formula	space group	system	theory	computed smallest valence-to-conduction band gap at the same k-point [eV]	observed
wurtzite cadmium(II) selenide	-	-0.5% uniaxial strain along [0001]	HSE06@PBE	1.321	unstrained CdSe (P63mc): band gap 1.7 eV (bulk)
TiPbO$_{2}$Se	P4mm, #99	-	GW (G0W0 from LDA)	2.084	-
Be$_{2}$C (diberyllium carbide)	Fm$\bar{3}$m, #225	at 5 GPa	GW (G0W0 from PBE)	5.364	-
wurtzite aluminium nitride	P6$_{3}$mc, #186	+1.2% biaxial strain in the (0001) plane	r2SCAN+D4	4.746	unstrained AlN (wurtzite, P63mc): band gap 6.23 eV (direct)
ordered Mg$_{0.5}$Zn$_{0.5}$O	P$\bar{6}$m2, #187	-1% biaxial strain in the (0001) plane	HSE06@PBE	3.881	Mg0.5Zn0.5O (alloy, P63mc): band gap 4.5 eV (film)
YKS$_{2}$	R$\bar{3}$m, #166	-	HSE06@PBE	4.124	-
Zn$_{2}$BeS$_{2}$Se	P3m1, #156	+1.5% biaxial strain in the (0001) plane	HSE06@PBE	3.121	-
greenockite (cadmium(II) sulfide)	-	-	DFT-PBEsol	1.086	band gap 2.4 eV (bulk)
CuAu-ordered InGaP2	P-4m2	-1% biaxial strain in the (001) plane	GW (G0W0 from PBE)	1.671	unstrained Ga0.5In0.5P (alloy, F-43m): band gap 1.9 eV (298 K, direct, random alloy (disordered Ga/In))
(010) GaCsSe$_{3}$ surface	P2$_{1}$/c, #14	12.8 Å film	DFT (LDA)	1.792	GaCsSe3 (P21/c): optical gap 2.17 eV (at an unstated temperature, by diffuse reflectance, on a powder)
cubic cadmium(II) fluoride	-	at 4.5 GPa	DFT (r2SCAN)	4.314	CdF2 (Fm-3m) at ambient pressure: smallest direct gap 8.7 eV
berndtite (tin(IV) sulfide)	P$\bar{3}$m1, #164	+1% biaxial strain in the (0001) plane, other dimensions held	PBE+D3	1.660	unstrained SnS2 (P-3m1): smallest direct gap 2.88 eV (optical measurement)
rock salt lead(II) selenide	-	-1.5% biaxial strain in the (111) plane	PBE0	1.277	unstrained PbSe (rocksalt, Fm-3m): smallest direct gap 0.29 eV (300 K)
ZB gallium(III) arsenide	-	+2% uniaxial strain along [111], other dimensions held	HSE06@PBE	1.025	unstrained GaAs (zincblende, F-43m): band gap 1.43 eV
HgCl$_{2}$ (mercury dichloride)	I$\bar{4}$2d, #122	-	HSE06@PBE	3.408	HgCl2 (Pnma): optical gap 4.45 eV (300 K, optical absorption edge)
InBN$_{2}$	P$\bar{4}$m2, #115	+1% biaxial strain in the (110) plane, other dimensions held	DFT (LDA)	0.772	-
ferroelectric orthorhombic hafnium dioxide	-	at 8 GPa	HSEsol	6.170	HfO2 (phase not stated) at ambient pressure: smallest direct gap 5.9 eV
half-Heusler SnPdHf	-	-	B3PW91	2.228	-
MgBe$_{3}$O$_{4}$	I$\bar{4}$2m, #121	-0.5% biaxial strain in the (100) plane	DFT (r2SCAN)	6.726	-
zinc blende aluminium phosphide	-	-	DFT (r2SCAN)	3.940	smallest direct gap 3.6 eV (298 K, at zone centre)
Nowotny–Juza lithium zinc phosphide	-	at 4 GPa	hybrid DFT (HSE06)	2.924	-
wurtzite zinc telluride	-	-	HSE06@PBE	2.245	ZnTe (P63mc): band gap 2.3 eV (nanostructure, micro-photoluminescence of single nanowires at room temperature)
ordered Sc$_{0.25}$Ga$_{0.25}$Al$_{0.5}$N	P4mm, #99	+2% uniaxial strain along [001], other dimensions held	DFT-PBE	0.763	-
ordered Sn$_{0.5}$Ge$_{0.5}$Se$_{0.5}$Te$_{0.5}$	Pmc2$_{1}$, #26	sheet, 3 layers	HSE06@PBE	1.225	-